Formula & Space group & System & observed & Functional & Remark & Formation energy [eV/atom] \\
\hline
Al2In6P3As5 & R3m, no. 160 & - & - & DFT (r2SCAN) & - & -0.43 \\
lanthanum silver silicide (LaAg4Si2) & I4/mmm, no. 139 & - & - & r2SCAN+D3(BJ)-ATM+SOC & - & 0.02 \\
SrIrCu intermetallic & Imma, no. 74 & - & - & DFT (r2SCAN) & - & -0.19 \\
LaIn & Cmcm & - & - & DFT (r2SCAN) & - & -0.63 \\
La2AgAuSn2 intermetallic & P3m1, no. 156 & - & - & DFT (r2SCAN) & - & -0.84 \\
Ba4SeSH4 & Cmmm, no. 65 & - & - & DFT (LDA) & - & -1.19 \\
titanium platinum silicide (TiPtSi2) & Pmn2_1, no. 31 & - & - & r2SCAN+SOC & doubtful: it includes the strain energy of another functional's geometry & -0.56 \\
VPt3 intermetallic & Pm-3m, no. 221 & - & VPt3 (I4/mmm): formation enthalpy -110 kJ/mol (direct synthesis calorimetry at 1473 K) & DFT (r2SCAN) & - & -0.52 \\
titanium manganese boride (TiMnB4) & P6/mmm, no. 191 & - & - & DFT (r2SCAN) & - & -0.72 \\
potassium silver plutonium telluride (K2Ag2PuTe4) & C2/m, no. 12 & - & - & r2SCAN+rVV10 & - & -0.94 \\
lanthanum indium telluride (La5InTe8) & I-4, no. 82 & - & - & r2SCAN+rVV10 & - & -1.71 \\
silver aluminum fluoride (AgAlF6) & R-3, no. 148 & - & - & hybrid DFT (HSE06) & - & -2.09 \\
thallium titanium oxide (Tl2TiO5) & Pnma, no. 62 & - & - & hybrid DFT (HSE06) & - & -1.57 \\
Co5NiAl6 intermetallic & Cmmm, no. 65 & - & - & DFT-PBEsol & - & -0.63 \\
tetragonal RhTi & - & - & RhTi (phase not stated): formation enthalpy -143 kJ/mol, or -0.741 eV/atom (calorimetry at 1400 K, high-temperature mixing calorimetry) & PET-OMat-S (machine-learned potential) & - & -0.74 \\
barium lead oxide (BaPb3O4) & P-62c, no. 190 & - & - & hybrid DFT (HSE06) & - & -1.48 \\
Ti3Nb3Ge2Si & P-62m & - & - & rSCAN & - & -0.67 \\
C10H10Br6IN2P & C2/m, no. 12 & - & - & r2SCAN+D4 & - & -0.17 \\
PrPt intermetallic & Pnma, no. 62 & - & PrPt (Cmcm): formation enthalpy -206.9 kJ/mol (298 K, high temperature calorimetry) & rev-vdW-DF2 & - & -1.14 \\
Zr4IrCu & P4/mmm & - & - & DFT (r2SCAN) & - & -0.38 \\
strontium aluminum niobate & P4/mmm, no. 123 & - & - & hybrid DFT (HSE06) & - & -3.10 \\
lithium strontium selenide (Li2SrSe2) & P-3m1, no. 164 & - & - & DFT (r2SCAN) & - & -1.80 \\
PdAg3 intermetallic & Pm-3m, no. 221 & - & - & DFT (r2SCAN) & - & -0.07 \\
SrCaGe2N2 & P4mm & 1 + 1 superlattice & - & DFT (LDA) & - & -0.82 \\
ZrCoPd2 intermetallic & Pm, no. 6 & - & - & DFT (r2SCAN) & - & -0.55 \\
Sc5Bi2 intermetallic & Cmcm, no. 63 & - & - & DFT (r2SCAN) & - & -0.55 \\
Ti5Te4 & I4/m & - & - & DFT (r2SCAN) & - & -0.79 \\
rubidium zinc indium chloride (RbZn2InCl6) & C2/c, no. 15 & - & - & r2SCAN+rVV10 & - & -1.51 \\
ZrNi2Cu intermetallic & I4/mmm, no. 139 & - & - & hybrid DFT (HSE06) & doubtful: it includes the strain energy of another functional's geometry & -0.31 \\
MgAu2Al intermetallic & Fm-3m, no. 225 & - & - & PET-OMAD-S (machine-learned potential) & - & -0.50 \\
radium zinc oxide (RaZnO2) & P3_121, no. 152 & - & - & DFT (r2SCAN) & - & -2.16 \\
hafnium titanium nitride (Hf2TiN4) & Pnma, no. 62 & - & - & DFT (r2SCAN) & - & -1.75 \\